Calculated properties

Tl4CdPu3O12 in Im-3m was studied in r2SCAN+U, where its hull distance equals 182 meV per atom and its crystallographic density D$_x$ equals 9.76 g cm⁻³.
trigonal NaAgOsCl$_6$ in P-31c was studied in r2SCAN meta-GGA, where its hull distance equals 24 meV per atom, its atomisation energy per atom equals 3.15 eV per atom, its crystallographic density D$_x$ equals 4.16 g cm⁻³ and its ΔH$_f$ (incl. SOC) equals -0.954 eV per atom.
monoclinic Yb(HF)(BF$_4$)$_2$F in P2$_1$/m was studied in r2SCAN meta-GGA, where its hull distance equals 0.0 meV per atom, its atomisation energy per atom equals 4.99 eV per atom, its crystallographic density D$_x$ equals 4.22 g cm⁻³ and its ΔH$_f$ (incl. SOC) equals -3.171 eV per atom.
tetragonal Yb$_5$Sn$_3$ in I4/mcm was studied in r2SCAN meta-GGA (remark: One structure of this formula that might lie lower, Yb5Sn3 (from the Materials Project, space group P6_3/mcm, with 16 atoms in its primitive cell), went uncalculated, so the energy above the hull may be too low), where its hull distance equals 11 meV per atom.
Within r2SCAN meta-GGA, monoclinic CaY$_2$RhO$_6$ in P2$_1$/c is found to have a hull distance of 82 meV per atom, an atomisation energy per atom of 6.09 eV per atom and a crystallographic density D$_x$ of 5.52 g cm⁻³.
orthorhombic TlGeON in Pca2$_1$ was studied in r2SCAN+rVV10, where its hull distance equals 12 meV per atom, its atomisation energy per atom equals 4.29 eV per atom, its crystallographic density D$_x$ equals 7.84 g cm⁻³ and its ΔH$_f$ (incl. SOC) equals -0.732 eV per atom.
Gd3(BO3)S3 in P-1 was studied in r2SCAN meta-GGA, where its hull distance equals 0.0 meV per atom, its atomisation energy per atom equals 6.40 eV per atom and its crystallographic density D$_x$ equals 6.14 g cm⁻³.
RbNaPu2Br8 in P2/m was studied in r2SCAN+rVV10, where its hull distance equals 78 meV per atom, its atomisation energy per atom equals 3.64 eV per atom, its crystallographic density D$_x$ equals 4.75 g cm⁻³ and its ΔH$_f$ (incl. SOC) equals -1.845 eV per atom.
Within r2SCAN+rVV10, monoclinic C$_{14}$H$_{18}$Cl$_4$ in P2$_1$/c is found to have a hull distance of 92 meV per atom, an atomisation energy per atom of 4.49 eV per atom and a crystallographic density D$_x$ of 1.51 g cm⁻³.
SrPd3Hf4O12 in Im-3 was studied in r2SCAN meta-GGA, where its hull distance equals 83 meV per atom, its atomisation energy per atom equals 6.40 eV per atom, its crystallographic density D$_x$ equals 9.02 g cm⁻³ and its ΔH$_f$ (incl. SOC) equals -2.720 eV per atom.
Within r2SCAN meta-GGA, Ag2TiI6O18 in R-3 is found to have a hull distance of 1 meV per atom, an atomisation energy per atom of 3.17 eV per atom, a crystallographic density D$_x$ of 5.58 g cm⁻³ and a ΔH$_f$ (incl. SOC) of -0.596 eV per atom.
Within r2SCAN+rVV10, CsMgI3 in P63/mmc is found to have a hull distance of 0.0 meV per atom, an atomisation energy per atom of 2.87 eV per atom, a crystallographic density D$_x$ of 4.46 g cm⁻³ and a ΔH$_f$ (incl. SOC) of -1.462 eV per atom.